Table 9. First electron affinity of some elements
Element	EA (eV)
helium (He)	unbound
tellurium (Te)	1.97
calcium (Ca)	0.025
lithium (Li)	0.62
cadmium (Cd)	unbound
thallium (Tl)	0.32